With r²SCAN+rVV10, we obtain for C₁₂H₁₀Br₃N₂Sb (space group P1̄, triclinic) an electrons per atom (filled shells, N 2p) of 3.5, a band centre from the valence band top (filled shells, N 2p) of -5.23 eV, an electrons per atom (filled shells, H 1s) of 0.7, a band centre from the valence band top (filled shells, H 1s) of -6.33 eV, an electrons per atom (filled shells, C 2p) of 2.7 and a band centre from the valence band top (filled shells, C 2p) of -5.36 eV.

Calculations on BaCa2Sn4 (space group Immm) with MACE-MPA-0 (machine-learned potential) (remark: without LO-TO splitting) yield a highest zone-center phonon of 154 cm-1.

Calculations on AuScZn (space group P6̄2m, hexagonal) with r2SCAN meta-GGA yield a quadrupole coupling size (Zn) of 6.15 MHz and a highest NQR line (Zn) of 1.63 MHz.

With r²SCAN+rVV10, we obtain for a-Hf₂₃.₈Al₈.₃Mg₄O₆₄ (remark: a learned potential made the glass; this method failed its lab check; its conductivities tend to be low) a Allen-Feldman thermal conductivity (600 K) of 1.05 W/(m K).

With r2SCAN meta-GGA, we obtain for BaNi3 (space group P63/mmc) a shear modulus of 32.6 GPa, a Young's modulus of 86.2 GPa, a Poisson ratio of 0.32, a density of 6.78 g/cm³, a hydrostatic bulk modulus of 77.5 GPa and a universal anisotropy index of 7.1.

Calculations on AuCa₂Zn₅ (space group Cmcm, orthorhombic) with r2SCAN meta-GGA yield a width of hyperbolic range of 0.00 eV and a mean interband ε2 from 800 to 2500 nm of 54.

With r²SCAN+rVV10 with HSE06 band edges, we obtain for Ia-3 Dy2O3(110) on F-43m BN(110) (remark: 4f levels left out) a valence offset (film less substrate) of -1.11 eV and a conduction offset (film less substrate) of -1.41 eV.

With r2SCAN meta-GGA, we obtain for MnPaS₂Se (space group P2₁/m, monoclinic) a nearest neighbours (Mn–S) of 2.50 Å, a nearest neighbours (Mn–Se) of 2.67 Å and a nearest neighbours (Pa–S) of 2.75 Å.

With the study of a defect in DD-RSH-CAM (on r²SCAN's structures), we obtain for the hydrogen interstitial in HgK₂O₂ (space group I4/mmm, tetragonal) a defect's acceptor level by DD-RSH-CAM, above the valence-band top of 4.12 eV, a defect's deepest level by DD-RSH-CAM, from the nearer band edge of 1.63 eV and an interstitial hydrogen's donor level below the conduction-band bottom, by DD-RSH-CAM of 1.63 eV.

Calculations on IrPt₈V₂ (space group C2/m, monoclinic) with r2SCAN meta-GGA yield a magnetisation of 0.12 T and a spin polarisation at Fermi level of 31 %.

Calculations on AgBaLaS₃ (space group Pnma, orthorhombic) with r²SCAN+rVV10 yield a mean Bader charge (Ag) of 0.25 e, a mean Bader charge (Ba) of 1.46 e, a mean Bader charge (La) of 1.93 e and a mean Bader charge (S) of -1.21 e.

Calculations on the complex formed by nitrogen at the carbon position and titanium at the silicon position in 4H-silicon carbide with r2SCAN meta-GGA yield a transition level above valence band (+1/0) of 1.98 eV.

Calculations on germanium disulfide (space group I4̄2d, tetragonal) (+2.4% equibiaxial strain in (110), other strain components zero) with HISS yield a lowest optical phonon at the zone centre (negative if imaginary) of 95.42 cm⁻¹.

Calculations on C3H3NOS2 (space group P21/c) with HSE06 hybrid DFT yield a calculated band gap of 3.43 eV.

Calculations on a neutral antimony vacancy (site 2 of 2) in As₂In₇P₂Sb₃ (space group I4̄m2, tetragonal) (supercell of 28 atoms) with r²SCAN+SOC yield a calculated gap between filled and empty levels of 0.000 eV.

With r2SCAN meta-GGA, we obtain for ZrSn3O8 (space group Pmmm) a shear modulus of 98 GPa and a Young's modulus of 253 GPa.

Calculations on ammonium hexafluorotitanate (space group P3̄m1, trigonal) with r²SCAN+rVV10 shifted to the HSE06 gap yield a refractive index at long wavelengths of 1.54, an electronic permittivity of 2.37, a refractive index at 589 nm of 1.55, a birefringence at long wavelengths of 0.002, a birefringence at 589 nm of 0.002 and a Abbe number of 59.

With r2SCAN meta-GGA, we obtain for InRh₅Sc₄ (space group P4/mmm, tetragonal) a mean Bader charge (Sc) of 1.58 e, a mean Bader charge (Rh) of -1.37 e and a mean Bader charge (In) of 0.56 e.

Calculations on CsNaHgS2 (space group I-4m2) with HSE06 hybrid DFT yield a volume of 28.5 Å³/atom.

With DFT (PBEsol), we obtain for HgO₆Ta₂ (space group Imm2, orthorhombic) a lowest optical phonon at the zone centre (negative if imaginary) of 18.87 cm⁻¹, a mean electronic relative permittivity of 6.402 and a long-wavelength refractive index (mean over directions) of 2.530.

With r2SCAN meta-GGA, we obtain for ilmenite-type calcium stannate a lattice constant a of 5.502 Å, a lattice constant c of 15.30 Å, a density of 5.136 g/cm³ and a mean distance to the nearest neighbour of 2.102 Å. Measurements on CaSnO3 (R-3) find a = 5.487, c = 15.287 Å (diffraction). Measurements on CaSnO3 (perovskite type, Pnma) find a density of 5.572 g/cm³ (X-ray cell volume).

With r2SCAN meta-GGA, we obtain for Ba2LaSbO6 (space group C2/m) (at 300 K) a cubic forces at classical thermal displacements percent of harmonic of 15, a four phonon percent of heat carrying phonons scattering of 21 and a tunnelling percent of conductivity of 24.

With r²SCAN shifted to the HSE06 gap + spin-orbit coupling, we obtain for Ba2BiPaS6 (space group C2/m) a calculated onset above band gap of 0.13 eV, an onset of direct absorption at 10 per μm of 2.53 eV, a direct absorption at 589 nm of 0.00 per μm and an efficiency of an ideal solar cell 0.5 μm thick by direct absorption of 13.4 %.

Calculations on Mg₂Rb₃S₆U (space group C2/m, monoclinic) with r²SCAN+rVV10 yield a site moments (U) of 1.21 μB.

With DFT (PBEsol), we obtain for ordered Sn₀.₄Ge₀.₆Se₀.₂Te₀.₈ (space group R3m, rhombohedral) a formation energy of -0.20 eV/atom.

Calculations on the complex formed by silicon at a substitutional site and silicon at a substitutional site in germanium with HSE06 hybrid DFT yield a net spin moment (charge 0) of 0 μB.

Calculations on the hexagonal magnesium diboride (0001)/cubic zirconia (111) interface with r²SCAN+rVV10 yield a shortest distance across of 1.53 Å and an interface dipole of 1.53 eV.

Calculations on a (111)-oriented surface of Mg₂₃Sr₆ (space group Fm3̄m, cubic) (outermost layer 3 Mg, subsurface 3 Sr) with r2SCAN meta-GGA yield a work function of 2.96 eV.

With r2SCAN meta-GGA, we obtain for BaSrSi4O4N4 (space group P1) (remark: signs depend on the cell's orientation) a Pockels coefficient (r42) of -0.18 pm/V, a Pockels coefficient (r22) of 0.16 pm/V, a Pockels coefficient (r52) of -0.14 pm/V, a Pockels coefficient (r11) of 0.04 pm/V, a Pockels coefficient (r41) of -0.03 pm/V and a Pockels coefficient (r63) of 0.00 pm/V.

Calculations on zinc (0001) in contact with calcium stannate (001) (orthorhombic perovskite type) with r²SCAN+rVV10 yield a spacing of 2.30 Å.

Calculations on CuF₆Na (space group R3̄m, rhombohedral) (at 1.5 gigapascals) with HSE06 hybrid DFT yield a lattice constant a of 7.346 Å, a lattice constant c of 6.274 Å, a density of 3.407 g/cm³, a mean distance to the nearest neighbour of 1.844 Å and a mean distance from the Cu site to its 6 nearest neighbours of 1.748 Å.

Calculations on Sc3CrC3 (space group Cmcm) with r2SCAN meta-GGA yield a field gradient Vzz (Cr) of -9.49 ×10²¹ V/m², a field gradient's asymmetry (Cr) of 0.93, a quadrupole coupling size (Cr) of 34.4 MHz and a highest NQR line (Cr) of 19.5 MHz.